Simulation summary

## SrHg2Cl6 (space group C2/m, No. 12)
r²SCAN+rVV10 results
volume: 28.9 Å³ per atom

## sphalerite-type CdTe
Stillinger-Weber (force field) results
volume: 34.0 Å³ per atom
expt.: volume = 34.01 Å³/atom (diffraction)

## Fr2KGdBr6 (space group Fm-3m, No. 225)
r²SCAN+rVV10 results
volume: 40.2 Å³ per atom

## Sr2CuO4 (space group I4/mmm, No. 139)
optB86b-vdW results
volume: 13.1 Å³ per atom

## CdMg3Se3Te (space group R3m, No. 160)
PBEsol results
volume: 28.2 Å³ per atom

## Hf6C5 (space group C2/m, No. 12)
r²SCAN results
volume: 13.6 Å³ per atom

## Zr3V3C (space group Fd-3m)
PBEsol results
volume: 15.8 Å³ per atom

## BaLaNO (space group R3m, No. 160)
BEEF-vdW results
volume: 20.4 Å³ per atom

## Sc4HfTiIr6 (space group C2/m, No. 12), biaxial ε_∥ = -1%, (100) plane
HSEsol results
volume: 15.8 Å³ per atom

## La2FeSn4 (space group Amm2, No. 38)
r²SCAN results
volume: 27.1 Å³ per atom

## Cs2HgGeS4 (space group C2, No. 5)
r²SCAN results
volume: 31.4 Å³ per atom

## LaRuGe2 (space group P21/m)
r²SCAN results
volume: 20.7 Å³ per atom

## Zr2CuAs2 (space group P6_3/mmc, No. 194)
PET-MAD-S 1.6 (machine-learned potential) results
volume: 18.0 Å³ per atom

## Fe3Pt5CoNi (space group Pm, No. 6)
EAM (force field) results
volume: 12.8 Å³ per atom

## CdScRhPt (space group F-43m, No. 216)
vdW-DF-C09 results
volume: 16.4 Å³ per atom

## AgNiF4 (space group Cmmm, No. 65)
r²SCAN+U results
volume: 12.8 Å³ per atom

## Be3Hg2ZnTe6 (space group P3m1)
SevenNet-l3i5+D3(BJ) (machine-learned potential) results
volume: 27.2 Å³ per atom

## K2AgSb (space group Cmcm, No. 63)
r²SCAN results
volume: 34.2 Å³ per atom
expt.: K2AgSb (C2221): volume = 33.97 Å³/atom (diffraction)

## ScPdAg (space group Fmm2, No. 42)
BEEF-vdW results
volume: 18.5 Å³ per atom

## Rb3RhH6 (space group Fm-3m, No. 225), under 3 GPa
MACE-MPA-0 (machine-learned potential) results
volume: 14.8 Å³ per atom

## GdAt3 (space group R-3, No. 148)
r²SCAN+rVV10 results
volume: 45.7 Å³ per atom

## Hf5NbC3 (space group P31m, No. 157)
r²SCAN+D3(BJ)+SOC results
volume: 15.7 Å³ per atom

## Sr3Pd2Al2 (space group Pbcm, No. 57)
r²SCAN results
volume: 26.5 Å³ per atom

## MgCd2S3 (space group P-3m1, No. 164)
r²SCAN results
volume: 19.4 Å³ per atom

## Ga (space group P4_22_12, No. 94), non-spin-polarized
r²SCAN results
volume: 19.5 Å³ per atom
expt.: Ga (Cmcm): volume = 18.68 Å³/atom (257 K, diffraction)

## delafossite AgInO2, uniaxial strain ε = +1% along [11-20]
PBEsol results
volume: 14.6 Å³ per atom
expt.: unstrained AgInO2 (R-3m): volume = 14.63 Å³/atom (diffraction)

## Mg2Sn2Sb3P (space group C2)
r²SCAN+rVV10 results
volume: 31.6 Å³ per atom

## Y7Co6Sn23 (space group P-3m1)
r²SCAN results
volume: 22.2 Å³ per atom

## HfZrNi2 (space group Amm2, No. 38)
r²SCAN results
volume: 16.3 Å³ per atom

## Cr4Zn2CN (space group P-3m1)
HSE06 results
volume: 10.7 Å³ per atom

## CrB-type VB (space group Cmcm, No. 63)
LDA results
volume: 8.6 Å³ per atom
expt.: volume = 9.43 Å³/atom (diffraction)

## In2Hf3S6 (space group C2/m, No. 12)
r²SCAN results
volume: 25.3 Å³ per atom